Measured properties

compound	conventional cell volume (experimental)
Bi2Se3O9 (P21/c, 56 atoms per cell, 293 K, diffraction)	854.1 Å³, or 15.25 Å³ per atom
AgLu (CsCl type, Pm-3m, 2 atoms per cell, 298 K)	44.36 Å³, or 22.18 Å³ per atom
Cs2ThMo3O12 (Pnnm, Z = 4, 293 K, diffraction)	1374 Å³, or 19.08 Å³ per atom
CaMg(CO3)2 (dolomite, R-3, hexagonal axes, 30 atoms per cell, 973 K)	328.5 Å³, or 10.95 Å³ per atom
BiTl (CsCl type (B2), Pm-3m, Z = 1)	63.43 Å³, or 31.71 Å³ per atom
CeSiI (trigonal layered, P-3m1, 6 atoms per cell, 20 K, powder neutron diffraction)	175.5 Å³, or 29.26 Å³ per atom
C8H11ClOPtS (P-1, Z = 2, 293 K, diffraction)	520.6 Å³, or 11.32 Å³ per atom
Hf6FeSb2 (P-62m, Z = 1, polycrystal, powder XRD)	184.2 Å³, or 20.47 Å³ per atom
CsGdSiS4 (P212121, Z = 4, powder XRD refinement)	752.5 Å³, or 26.87 Å³ per atom
BaH9IO5 (P-1, 32 atoms per cell, diffraction)	393.2 Å³, or 12.29 Å³ per atom
ScSb (Fm-3m, Z = 4, diffraction)	199 Å³, or 24.87 Å³ per atom
K2RuCl6 (Fm-3m, 36 atoms per cell)	935.7 Å³, or 25.99 Å³ per atom
CsCdAsS3 (P21/c, Z = 4, 296 K, diffraction)	705.8 Å³, or 29.41 Å³ per atom
Fe3Sn2 (R-3m, hexagonal axes, Z = 6)	489 Å³, or 16.30 Å³ per atom
Na3CuP2H6NO13 (P21/m, 52 atoms per cell, 150 K, diffraction)	565.7 Å³, or 10.88 Å³ per atom
Rb2NaCrF6 (Fm-3m, 40 atoms per cell, diffraction)	596.5 Å³, or 14.91 Å³ per atom
ZnSb2O4 (P42/mbc, 28 atoms per cell, powder, 300 K)	427.9 Å³, or 15.28 Å³ per atom
C9H5S (P21/c, Z = 4, 120 K, diffraction)	632.7 Å³, or 10.55 Å³ per atom
BiSbTeSe2 (R3m, hexagonal axes, Z = 3, powder XRD of crushed crystals)	440.8 Å³, or 29.38 Å³ per atom
RbVF3 (cubic perovskite, Pm-3m, 5 atoms per cell)	73.14 Å³, or 14.63 Å³ per atom
Pu3Ga (Pm-3m, 4 atoms per cell)	91.98 Å³, or 22.99 Å³ per atom
Mn23C6 (D8_4, Fm-3m, Z = 4)	1186 Å³, or 10.23 Å³ per atom
BaLa2ZnO5 (I4/mcm, Z = 4, diffraction)	553.8 Å³, or 15.38 Å³ per atom
MnSe (α, cF8, Fm-3m, Z = 4)	161.9 Å³, or 20.23 Å³ per atom
SmTeAs (Pnma, 12 atoms per cell, 293 K, diffraction)	310.7 Å³, or 25.89 Å³ per atom
TmP5O14 (C2/c, 160 atoms per cell, diffraction)	2013 Å³, or 12.58 Å³ per atom
C (cubic diamond, Fd-3m, 8 atoms per cell, X-ray diffraction)	45.36 Å³, or 5.67 Å³ per atom
EuPd2Sb2 (P4/nmm, 10 atoms per cell)	225.8 Å³, or 22.58 Å³ per atom
Pb3O4 (Pbam, 28 atoms per cell, 5 K, diffraction)	507.5 Å³, or 18.12 Å³ per atom
Sr2BrN (R-3m, hexagonal axes, 12 atoms per cell, diffraction)	292.5 Å³, or 24.37 Å³ per atom
K2U3I4O20 (P-1, Z = 1, 293 K, diffraction)	472 Å³, or 16.28 Å³ per atom
W5Si3 (tetragonal, I4/mcm, 32 atoms per cell)	448.7 Å³, or 14.02 Å³ per atom